Calculated properties

formula  space group  case  method  remark  result  measured
GaRuCa₂N  P4/mmm, #123  -  DFT (r2SCAN)  -  field gradient Vzz (Ca) -3.91 ×10²¹ V/m²; field gradient's asymmetry (Ca) 0.88; quadrupole coupling size (Ca) 3.86 MHz; highest NQR line (Ca) 0.758 MHz; field gradient Vzz (Ru) -16.5 ×10²¹ V/m²; field gradient's asymmetry (Ru) 0.00  -
wurtzite beryllium oxide  -  -  DFT-PBE  -  volume 7.0 Å³/atom  volume 6.90 Å³/atom (diffraction)
CaPt3Ga4  P4/mmm  -  DFT (r2SCAN)  -  states at the Fermi level per eV per atom of its element (Ca 3d) 0.39; states at the Fermi level per eV per atom of its element (Pt 5d) 0.28; states at the Fermi level per eV per atom of its element (Ga 4s) 0.073; states at the Fermi level per eV per atom of its element (Ga 4p) 0.36  -
β-silicon nitride  P6₃/m, #176  (O(N)–Hᵢ) defect complex  hybrid DFT (HSE06)  the host may rearrange around O_N–H_i(0)  net spin moment (charge 0) 0 μB  -
BaS(100)/ZnF₂(100) interface, fit 3  -  -  r2SCAN+rVV10 with HSE06 band edges  -  valence offset (film less substrate) 2.49 eV; conduction offset (film less substrate) -0.593 eV  -
FeCuICl₃  P1, #1  -  hybrid DFT (HSE06)  -  calculated least direct gap 2.09 eV; calculated band gap with spin-orbit coupling 1.94 eV  -
Bi₂MgCaBa  Cmc2₁, #36  -  GW (G0W0@r2SCAN)  -  calculated least direct gap 1.20 eV; quasiparticle weight at valence top 0.77; quasiparticle weight at conduction bottom 0.77; calculated band gap with spin-orbit coupling 0.54 eV; calculated least direct gap with spin-orbit coupling 0.86 eV  -
AcKTeSe  R3m, #160  -  r2SCAN+rVV10  -  calculated least direct gap with spin-orbit coupling 2.49 eV  -
Al₄RhCa  Pmma, #51  -  DFT (r2SCAN)  -  bulk modulus 84 GPa  -
BiSbO₃  Pna2₁, #33  -  DFT (r2SCAN)  -  lattice constant a 5.543 Å; lattice constant b 12.65 Å; lattice constant c 5.055 Å; density 7.095 g/cm³; mean distance to the nearest neighbour 2.017 Å; shortest distance from Sb to its first shell of neighbours 1.960 Å  -
Ta₂Ti₄Ge₃C₃  C2/c, #15  -  DFT (r2SCAN)  -  volume 13.5 Å³/atom  -
Co₆Sc₁₂Si  Im-3, #204  -  DFT (r2SCAN)  -  shear modulus 42.7 GPa; Young's modulus 109 GPa; Poisson ratio 0.27; density 4.34 g/cm³; hydrostatic bulk modulus 80.6 GPa; universal anisotropy index 0.01  -
HfZr3Sb4  P3m1  -  DFT (r2SCAN)  -  plasma frequency 2.48 eV; rms Fermi velocity 3.81 ×10⁵ m/s; resistivity times mean free path 32.2 ×10⁻¹⁶ Ω m²; lowest plasma frequency 2.02 eV; highest plasma frequency 2.68 eV; resistivity times mean free path along best axis 28.5 ×10⁻¹⁶ Ω m²  -
Ti2Se  P63/mmc  -  HISS  -  volume 17.0 Å³/atom  Ti2Se (Pnnm): volume 16.46 Å³/atom (diffraction)
Fm-3m SrF2(110) on F-43m CuI(110)  -  -  r2SCAN+rVV10  -  work of separation 0.445 J/m²; shortest distance across 2.09 Å; interface dipole -1.36 eV  -
Ca2FeAlAsO3  P4/nmm  -  DFT (r2SCAN)  -  states at the Fermi level 0.092 per eV per atom  -
SnTi₂PbSrO₈  Cm, #8  -  DFT (r2SCAN)  -  hole mass (harmonic mean over directions) 0.984 m_e  -
Ac4O2S3F2  P-3m1  -  DFT (r2SCAN)  -  mean phonon frequency (Ac) 100 cm-1; mean phonon frequency (O) 323 cm-1; mean phonon frequency (S) 202 cm-1; mean phonon frequency (F) 275 cm-1  -
TaTi₂Sb  Ama2, #40  -  r2SCAN+rVV10  -  largest atomic moment 0.65 μB; magnetisation 0.27 T; size of the spin polarisation at Fermi level 33 %; lead of parallel spins over the best other order 5 meV per magnetic atom  -
FeTi2O5  Cmcm  -  GW (G0W0@r2SCAN)  -  quasiparticle weight at valence top 0.57; quasiparticle weight at conduction bottom 0.66  -
Zr₂BiO₂(101)  I4/mmm, #139  Zr-terminated, with O beneath  DFT (r2SCAN)  -  outer atoms move out from slab middle (Zr) -0.42 Å  -
SnBa₂S₄(110)  Ama2, #40  S-terminated, with S and S beneath, from the bulk band edges  hybrid DFT (HSE06)  -  surface ionization energy 6.75 eV  -
SnCuY  Pnma, #62  -  DFT (r2SCAN)  -  formation energy -0.64 eV/atom  -
AlLa₆Sb₂  P-62m, #189  -  r2SCAN+rVV10  -  electrons per atom (filled shells, Sb 5s) 1.5; band centre from the Fermi level (filled shells, Sb 5s) -9.38 eV; electrons per atom (filled shells, Sb 5p) 3.7; band centre from the Fermi level (filled shells, Sb 5p) -2.71 eV  -
R-3m RbErO2(0001) on Pbam Pb3O4(110)  -  -  r2SCAN+rVV10  -  work of separation 0.494 J/m²; shortest distance across 2.81 Å; interface dipole -2.34 eV  -
Cr₅KS₈  C2/m, #12  -  DFT (r2SCAN)  -  largest spin moment within a sphere 2.73 μB  -
C₁₀H₁₂FeN₆O₂PdS₄  P-1, #2  -  r2SCAN+rVV10  -  nearest neighbours (O–H) 1.00 Å; nearest neighbours (C–H) 1.08 Å; nearest neighbours (C–N) 1.17 Å; nearest neighbours (C–S) 1.64 Å; nearest neighbours (Fe–N) 2.06 Å; nearest neighbours (Pd–S) 2.34 Å  -
AlNiZr  Pnma, #62  -  DFT (r2SCAN)  -  electrons per atom (filled shells, Zr 4d) 3.1; band centre from the Fermi level (filled shells, Zr 4d) -2.14 eV; electrons per atom (filled shells, Ni 3d) 8.8; band centre from the Fermi level (filled shells, Ni 3d) -2.38 eV; electrons per atom (filled shells, Al 3p) 2.5; band centre from the Fermi level (filled shells, Al 3p) -2.85 eV  -
SnMnAgSe₄  Imma, #74  -  PBEsol+DMFT  -  largest lasting moment of a d shell in the paramagnet 3.224 μB; largest instantaneous moment of a d shell 3.466 μB  -
Au₂AsPO₈  P-4, #81  -  TM  -  volume 12.8 Å³/atom  -
AgIrBa₄  C2/c, #15  -  DFT (r2SCAN)  -  elastic constant (C44) 1.5 GPa; elastic constant (C55) 13.8 GPa; elastic constant (C66) 7.3 GPa; elastic constant (C15) -1.4 GPa; elastic constant (C25) -2.2 GPa; elastic constant (C35) -3.7 GPa  -
AuAgBaGeS₄  C2, #5  -  r2SCAN+rVV10 and r2SCAN  -  hole Frohlich coupling 1.34; hole polaron binding 27 meV; hole polaron mass 0.56 m_e; mean longitudinal polar phonon 20 meV  -